Calculated properties

formula  space group  system  functional  remark  result  measured
BFeO3  P6_3/mmc  -  r2SCAN+U  -  electric field gradient Vzz at O -9.79 ×10²¹ V/m²; EFG asymmetry parameter η at the O site 0.41; modulus of the oxygen nuclear quadrupole coupling e²Qq/h 6.06 MHz; highest nuclear quadrupole resonance frequency of oxygen 1.76 MHz  -
As3BiGa4  Amm2  -  r2SCAN + SOC  The undoped crystal's own electrons and holes change the coefficient by 10 μV/K or more up to 10¹⁹ per cm³ at 300 K, up to 10²⁰ at 600 K and up to 10²⁰ at 900 K, and the second set's often at heavier doping and lower temperature too. Those values, of which some even have their sign reversed, hang on the overlap, and on giving electrons and holes the same relaxation time. r2SCAN can close a real gap. HSE06 gives these bands a gap of 0.04 eV  intrinsic electrical conductivity in the a direction divided by the relaxation time at room temperature 3.2 ×10¹⁸ per Ω m s; intrinsic electrical conductivity in the a direction divided by the relaxation time at 600 K 6.8 ×10¹⁸ per Ω m s; intrinsic electrical conductivity in the a direction divided by the relaxation time at 900 K 12 ×10¹⁸ per Ω m s; intrinsic b-axis conductivity normalised by the relaxation time τ at room temperature 1.5 ×10¹⁸ per Ω m s; intrinsic b-axis conductivity normalised by the relaxation time τ at 600 K 3.4 ×10¹⁸ per Ω m s; intrinsic b-axis conductivity normalised by the relaxation time τ at 900 K 5.9 ×10¹⁸ per Ω m s  -
ZrGa/CdZnTe2 (110) interface  -  -  r2SCAN with HSE06 band edges  this method failed its lab check  φBn 0.39 eV; φBp 1.09 eV  -
NiO11P4  P2_1/c  -  r2SCAN+U  -  mh at 15° to the (100) plane normal 17 mₑ  -
Br6K2Nb  I4/mmm  -  r2SCAN+rVV10  -  me* (∥ ab) 1.7 mₑ; electron m* (∥ c) 0.96 mₑ  -
FeGe2Zr6  P-62m  -  DFT (r2SCAN)  -  unscreened intraband plasma energy 2.73 eV; smallest eigenvalue of the unscreened plasma frequency tensor 2.18 eV; lowest plasmon frequency 17.13 eV; Q_LSP (−ε′/ε″) at 633 nm 0.01; solar absorptance αs (opaque) 43 %; daylight transmittance of a 10 nm film 24 %  -
KGeO(PO4)  Pna21  Cl on O's site, site 4a at 0.23 0.55 0.69, in the growth that favours it most  r2SCAN with HSE06 band edges  further charges may be stable  formation energy (charge +1, Fermi level at VBM) -1.47 eV  -
La2SnS5  Pbam  La on Sn's site  r2SCAN with HSE06 band edges  further charges may be stable  N_unpaired (q = 0) 1; N_unpaired (q = -1) 0.00  -
Ag5CaMg  I-4m2  -  DFT (r2SCAN)  -  bulk modulus K 72 GPa  -
CoCrInS3  P2_1/m  -  DFT (r2SCAN)  -  plasma energy 0.97 eV; √⟨v_F²⟩ 2.28 ×10⁵ m/s; resistivity–mean free path product (ρλ) 124 ×10⁻¹⁶ Ω m²; min. plasma freq. 0.18 eV; highest plasma frequency ωp in any direction 1.22 eV; resistivity–mean free path product along the best axis 80.8 ×10⁻¹⁶ Ω m²  -
NSc2Ta2  P4/nmm  -  DFT (r2SCAN)  -  ΔEf -0.83 eV/atom  -
Ag4FeF8  C2/m  -  r2SCAN+U  -  elastic stiffness C44 12.8 GPa; elastic stiffness C55 16.5 GPa; elastic stiffness C66 12.3 GPa; elastic stiffness C15 13.7 GPa; elastic stiffness C35 11.6 GPa  -
PrRhO3  Pnma  -  DFT (r2SCAN)  -  RMS atomic displacement (O, a axis, 298 K) 0.079 Å; root-mean-square displacement of oxygen atoms along b at 298 K 0.080 Å; root mean square atomic displacement (O, ∥ c, 298 K) 0.078 Å  -
Sr4IrAu  P4/mmm  -  DFT (r2SCAN)  -  shear modulus 13.9 GPa; E 36.8 GPa; Poisson's coefficient ν 0.32; volumetric mass density 6.05 g/cm³; bulk modulus B 34.9 GPa; universal anisotropy 3.4  -
C10H11BrN3O3Re  P-1  -  r2SCAN+rVV10  -  first-neighbor distance r(N–H) 1.02 Å; first-neighbor distance r(C–H) 1.08 Å; first-neighbor distance r(C–N) 1.15 Å; first-neighbor distance r(C–O) 1.15 Å; first-neighbor distance r(Re–C) 1.89 Å; first-neighbor distance r(H–Br) 2.59 Å  -
B1 GaN  -  -  DFT (PBEsol)  -  volume per atom 9.4 Å^3/atom  GaN (P63mc): volume 11.52 Å³/atom (diffraction)